Computed values

Calculations on MgGeSe2 in P4mm with optB86b-vdW yield a calculated E_g of 0.00 eV.
Calculations on BaAlSiH in P3m1 with DD-r2SCANH with spin-orbit coupling yield a calculated E_g of 1.26 eV.
With r2SCAN, we obtain for Rh2Ge3Te3 in R-3 a calculated E_g of 0.00 eV.
With r2SCAN, we obtain for KLiSiF6 in P312 a calculated E_g of 8.38 eV.
Calculations on Dy2B4O9 in P-1 with HSE06 (remark: 4f levels left out) yield a calculated E_g of 7.51 eV.
With r2SCAN+rVV10, we obtain for Rb6(O2)Br4 in C2/c a calculated E_g of 2.06 eV.
Calculations on NaLi5(CO3)3 in Pm with HSE06 yield a calculated E_g of 6.63 eV.
Calculations on La2NiH6 in P3m1 with DD-r2SCANH with spin-orbit coupling yield a calculated E_g of 1.63 eV.
Calculations on NaZnAs in P4/nmm (-0.75% biaxial strain in the (001) plane) with WC yield a calculated E_g of 0.42 eV.
Calculations on PaRh2Ga in P63/mmc with r2SCAN yield a calculated E_g of 0.00 eV.
With G₀W₀@HSE06 with spin-orbit coupling, we obtain for HgAsO3 in P-31m (start: HSE06) a calculated E_g of 3.74 eV.
Calculations on Cs2TlBiF6 in Fm-3m with an optimally tuned hybrid with spin-orbit coupling yield a calculated E_g of 4.08 eV.
Calculations on CaMg2Sb2 in P-3m1 (at 3 GPa) with HSE06@PBE yield a calculated E_g of 1.20 eV.
Calculations on Rb2SnO3 (rubidium stannate) in Cmcm with an optimally tuned hybrid with spin-orbit coupling yield a calculated E_g of 5.15 eV.
With PBE+SOC, we obtain for Ag in Im-3m a calculated E_g of 0.00 eV. When Ag (phase not stated) is measured, the band gap is 0 eV (a metal, no gap).
Calculations on Na5(N3)Cl4 in R-3m with r2SCAN yield a calculated E_g of 4.93 eV.
Calculations on hcp magnesium metal (+4.5% biaxial strain in the (10-10) plane, other dimensions held) with PBE+rVV10L yield a calculated E_g of 0.00 eV. Experiment gives unstrained Mg (hex, P63/mmc) a band gap of 0 eV (a metal, no gap).
Calculations on rocksalt sodium fluoride (at 1.5 GPa) with GW (G₀W₀@PBEsol) yield a calculated E_g of 10.83 eV. When NaF (Fm-3m) at ambient pressure is measured, the band gap is 11.5 eV.
Calculations on Cs3Sb2I9 in P-3m1 with HSE06 yield a calculated E_g of 1.84 eV. Experiment gives it a band gap of 2.05 eV (layered perovskite).
With MS2, we obtain for NiCu2Zn in P4/mmm a calculated E_g of 0.00 eV.
With HSE06, we obtain for Nb3O4N2Br in Pmm2 a calculated E_g of 1.75 eV.
Calculations on Ce2Th3N6H2 in R-3m with HSE06 yield a calculated E_g of 2.14 eV.
With rSCAN, we obtain for LiRhGa2 in Fm-3m a calculated E_g of 0.00 eV. In the lab, LiRhGa2 (Fm-3m) shows a band gap of 0 eV (a metal, no gap).
Calculations on BaAlGeH in P3m1 (at 2 GPa) with HSE06 yield a calculated E_g of 1.21 eV.
Calculations on B3 zinc(II) oxide (at 6 GPa) with HSE06@PBE yield a calculated E_g of 2.55 eV. When ZnO (zinc blende, F-43m) at ambient pressure is measured, the band gap is 3.27 eV.
Calculations on Pb2Cl3F in Cmmm with HSE06 yield a calculated E_g of 4.45 eV.
With HSE06 with spin-orbit coupling, we obtain for GaAsBr in P-3m1 a calculated E_g of 0.95 eV.
With r2SCAN, we obtain for SmAl3Ge in I4mm (remark: 4f levels left out) a calculated E_g of 0.00 eV.
Calculations on scheelite-type barium tungstate in I41/a with HSE06@PBE yield a calculated E_g of 6.43 eV.
With GW (G₀W₀@r2SCAN), we obtain for alpha-germanium monotelluride in R3m (start: r²SCAN) a calculated E_g of 0.80 eV. In the lab, it shows a band gap of 0.6 eV (distorted rock salt).
With HSE06, we obtain for Ba2HfPoO6 in R-3 a calculated E_g of 4.01 eV.
With r2SCAN+U, we obtain for Rb7Mn8F23 in Amm2 a calculated E_g of 3.56 eV.